Calculated properties

Calculations on monoclinic GaAlIn₂As₂Sb₂ (space group Pm, no. 6) (+1.5% biaxial strain in the (001) plane) with HSE06 hybrid DFT yield a calculated minimum direct band gap of 0.434 eV.

With r2SCAN+rVV10, we obtain for orthorhombic MgCaCs₂As₂ (space group Ibam, no. 72) a ΔE(VB1–VB2) of 0.07 eV.

Calculations on FeB-type HfSi (space group Pnma) with r2SCAN meta-GGA yield a phonon free energy at 50 K of 44 meV/atom, a phonon free energy at 100 K of 41 meV/atom, a phonon free energy at 200 K of 27 meV/atom, a phonon free energy at 298 K of 4 meV/atom, a phonon free energy at 600 K of -108 meV/atom and a phonon free energy at 1000 K of -315 meV/atom.

With r2SCAN meta-GGA, we obtain for tetragonal Sn₄InMg₄ (space group I4/m, no. 87) a 5p-projected electron count per Sn site in the occupied bands of 3.0 and an occupied Sn 5p band centre relative to EF of -2.82 eV.

With r2SCAN meta-GGA, we obtain for monoclinic lanthanum orthovanadate an atomic volume of 13.9 Å3/atom. In the lab, LaVO4 (P21/c) shows a volume of 13.91 Å³/atom (diffraction).

Calculations on tetragonal CuPtPdTi (space group I-4m2, no. 119) with r2SCAN meta-GGA yield an interband contribution to ε2 at 0.5 eV of 3.5, an interband contribution to ε2 at 0.75 eV of 9.2, an interband contribution to ε2 at 1 eV of 20, an interband contribution to ε2 at 1.25 eV of 33, an interband contribution to ε2 at 1.5 eV of 39 and an interband contribution to ε2 at 2 eV of 29.

With r2SCAN meta-GGA, we obtain for orthorhombic Pd₂MgAs (space group Pnma, no. 62) an interband contribution to ε2 at 3 eV of 12 and an interband contribution to ε2 at 5 eV of 6.8.

With r2SCAN meta-GGA, we obtain for orthorhombic NiMn₃P₂ (space group Pmc2₁, no. 26) a net magnetization of 0.83 Bohr magnetons per atom.

With r2SCAN meta-GGA, we obtain for tetragonal CdPd₂Pr₂ (space group P4/mbm, no. 127) a praseodymium 5d density of states at the Fermi energy per eV per praseodymium atom of 0.99, a palladium 4d density of states at the Fermi energy per eV per palladium atom of 0.11 and a cadmium 4d density of states at the Fermi energy per eV per cadmium atom of 0.007.

Calculations on Ga7P6Sb (space group R3m) with r2SCAN meta-GGA yield a formation energy of -0.43 eV per atom.

With r2SCAN+rVV10, we obtain for triclinic C₂₀H₂₈Br₂N₈ (space group P-1, no. 2) a ΔE(VB1–VB2) of 0.73 eV.

Calculations on tetragonal VBaNa₂Se₄ (space group I-42m, no. 121) with HSE06 hybrid DFT yield a calculated electronic band gap of 1.25 eV.

Calculations on tetragonal AlPdNiMn (space group I-4m2, no. 119) with r2SCAN meta-GGA yield a main component Vzz of the EFG tensor at Mn of -0.25 ×10²¹ V/m², an EFG asymmetry parameter η at the Mn site of 0.00, a magnitude of CQ(Mn) of 2.00 MHz, a highest nuclear quadrupole resonance frequency of manganese of 0.600 MHz, a main component Vzz of the EFG tensor at Ni of -1.46 ×10²¹ V/m² and an EFG asymmetry parameter η at the Ni site of 0.00.

Calculations on Ba2AgF8 (space group Immm) with r2SCAN meta-GGA yield a calculated direct-gap volume deformation potential aV of 1.33 eV, a fractional change in magnetic moment per fractional change in volume of 0.10 and a modulus of hydrostatic compression of 46.8 GPa.

Calculations on positive charge carriers (holes) in hexagonal magnesium carbodiimide (MgCN₂) (space group P6₃/mmc, no. 194) with HSE06 + spin-orbit coupling yield a Seebeck coefficient (1e+18 cm⁻³ doping, 900 K) of 789 μV K⁻¹, a Seebeck coefficient (1e+19 cm⁻³ doping, 900 K) of 591 μV K⁻¹, a Seebeck coefficient (1e+20 cm⁻³ doping, 900 K) of 393 μV K⁻¹ and a Seebeck coefficient (1e+21 cm⁻³ doping, 900 K) of 203 μV K⁻¹.

Calculations on MgCl2·12H2O (space group P21/c) with r2SCAN+rVV10 yield a Bader volume averaged over Mg sites of 4.6 Å^3, a Bader volume averaged over O sites of 20.1 Å^3, a Bader volume averaged over H sites of 2.0 Å^3 and a Bader volume averaged over Cl sites of 35.0 Å^3.